## MgTeO4 in I-4, on the lattice of MgSeO4
r2SCAN results
remark: without LO-TO splitting
highest zone-center phonon frequency: 848 cm-1

## Sr-åkermanite (MgO$_7$Si$_2$Sr$_2$)
r2SCAN results
remark: without LO-TO splitting
highest zone-center phonon frequency: 1008 cm-1
lab value: highest zone-centre phonon = 1006 cm⁻¹ (powder, FT-IR absorption in KBr discs)

## Zr2MoPd in P4/mmm
r2SCAN results
remark: without LO-TO splitting
highest zone-center phonon frequency: 233 cm-1

## As$_2$Hf$_3$Ni$_4$Sb$_2$ in I$\bar{4}$2m, tetragonal
r2SCAN results
remark: without LO-TO splitting
highest zone-center phonon frequency: 260 cm-1

## GaNSr in P4/nmm, tetragonal
HSE06 results
remark: without LO-TO splitting
highest zone-center phonon frequency: 721 cm-1

## Ba$_4$Hf$_3$O$_{10}$ in I4/mmm, tetragonal
PBEsol results
remark: without LO-TO splitting
highest zone-center phonon frequency: 709 cm-1

## ScAlSe2O6F2 in Pm
r2SCAN results
remark: without LO-TO splitting
highest zone-center phonon frequency: 923 cm-1

## ordered Hg$_{0.5}$Mg$_{0.5}$Se in Pmc2$_1$, orthorhombic, (001) in-plane biaxial strain of +3.6%
LDA results
remark: without LO-TO splitting
highest zone-center phonon frequency: 269 cm-1

## CuP$_3$Si$_2$ in Imm2, orthorhombic, (100) in-plane biaxial strain of -3%
r2SCAN results
remark: without LO-TO splitting
highest zone-center phonon frequency: 558 cm-1

## SrCaAu2Pb2 in P-3m1
PET-OMat-S (machine-learned potential) results
remark: without LO-TO splitting
highest zone-center phonon frequency: 172 cm-1

## Li$_3$P$_7$ in P2$_1$2$_1$2$_1$, orthorhombic
r2SCAN results
remark: without LO-TO splitting
highest zone-center phonon frequency: 484 cm-1

## In$_3$LaNi in I$\bar{4}$m2, tetragonal
SevenNet-l3i5 (machine-learned potential) results
remark: without LO-TO splitting
highest zone-center phonon frequency: 183 cm-1

## CaReF6 in R-3
HSEsol results
remark: without LO-TO splitting
highest zone-center phonon frequency: 683 cm-1

## ordered Sr$_{1.5}$Ca$_{0.5}$NCl in R$\bar{3}$m, rhombohedral
PBEsol results
remark: without LO-TO splitting
highest zone-center phonon frequency: 422 cm-1

## CaF$_6$Mn in R$\bar{3}$, rhombohedral
r²SCAN+U results
remark: without LO-TO splitting
highest zone-center phonon frequency: 627 cm-1

## NbO in Pm$\bar{3}$m, cubic
SevenNet-0 (machine-learned potential) results
remark: without LO-TO splitting
highest zone-center phonon frequency: 377 cm-1

## F$_3$Na$_3$O$_3$W in R3, rhombohedral
Hartree-Fock results
remark: without LO-TO splitting
highest zone-center phonon frequency: 1045 cm-1

## LaCo2SiGe in I4mm
PET-OMat-S (machine-learned potential) results
remark: without LO-TO splitting
highest zone-center phonon frequency: 369 cm-1

## Ni$_{31}$Si$_{12}$ in P321, trigonal
r2SCAN results
remark: has imaginary modes; without LO-TO splitting
highest zone-center phonon frequency: 422 cm-1

## ordered PbSe$_{0.8}$Te$_{0.2}$ in R$\bar{3}$m, rhombohedral, (0001) in-plane biaxial strain of -2%
HSE06 results
remark: without LO-TO splitting
highest zone-center phonon frequency: 154 cm-1

## RhSn$_2$ in I4/mcm, tetragonal
HSE12s results
remark: without LO-TO splitting
highest zone-center phonon frequency: 237 cm-1

## CaMo$_2$O$_4$ in Fd$\bar{3}$m, cubic
PBEsol+U results
remark: without LO-TO splitting
highest zone-center phonon frequency: 571 cm-1

## HfS$_2$ in R$\bar{3}$m, rhombohedral
r²SCAN+rVV10 results
remark: without LO-TO splitting
highest zone-center phonon frequency: 334 cm-1
lab value: HfS2 (P-3m1): highest zone-centre phonon = 338 cm⁻¹ (Raman at room temperature)

## B$_2$NP in P$\bar{4}$m2, tetragonal, under 6 GPa
GFN1-xTB (tight binding) results
remark: without LO-TO splitting
highest zone-center phonon frequency: 929 cm-1

## Si$_5$Sn in P2/m, monoclinic
PET-OMAD-S (machine-learned potential) results
remark: without LO-TO splitting
highest zone-center phonon frequency: 487 cm-1

## AlPtSr$_2$ in R3m, rhombohedral
MACE-MPA-0 (machine-learned potential) results
remark: without LO-TO splitting
highest zone-center phonon frequency: 272 cm-1

## ordered PbS$_{0.25}$Se$_{0.5}$Te$_{0.25}$ in P$\bar{4}$m2, tetragonal
MACE-MPA-0+D3(BJ) (machine-learned potential) results
remark: doubtful: it relaxed to a cell whose proportions differ from the given one's by over 8%; without LO-TO splitting
highest zone-center phonon frequency: 219 cm-1

## In$_2$Pt$_5$ in Cccm, orthorhombic
PBEsol results
remark: without LO-TO splitting
highest zone-center phonon frequency: 198 cm-1

## WZr$_4$ in I4/m, tetragonal, lattice fixed to that of Ti$_4$W
r2SCAN results
remark: without LO-TO splitting
highest zone-center phonon frequency: 244 cm-1

## AgAlMg$_2$Se$_4$ in I$\bar{4}$2m, tetragonal
r²SCAN+rVV10 results
remark: without LO-TO splitting
highest zone-center phonon frequency: 360 cm-1

## ordered Hf$_{0.5}$Ti$_{0.5}$Ge in R$\bar{3}$m, rhombohedral
PET-MAD-S 1.6 (machine-learned potential) results
remark: without LO-TO splitting
highest zone-center phonon frequency: 289 cm-1

## ordered Ga$_{0.5}$In$_{0.5}$As$_{0.75}$Sb$_{0.25}$ in P3m1, trigonal
PBEsol results
remark: without LO-TO splitting
highest zone-center phonon frequency: 248 cm-1